r²SCAN+rVV10 run on Mn2SCl2 (P-3m1) finished: mass per unit volume = 3.48 g/cm³, decomposition energy ΔEd (compound minus competing phases) = 10 meV atom⁻¹, cohesive energy of the solid = 3.96 eV/atom
r2SCAN meta-GGA run on MgZn2-type CaCd2 finished: total magnetic moment per atom = 0.00 μB/atom
HSE06 hybrid DFT run on vacancy-ordered double perovskite rubidium hexachloropalladate(IV), (111)-oriented surface, 22.7-Å-thick slab finished: E_vac − E_CBM = 5.19 eV
BLYP run on K1 La1 O2 (R-3m) finished: volume = 19.6 Å^3/atom [experimental value: volume = 18.49 Å³/atom (diffraction)]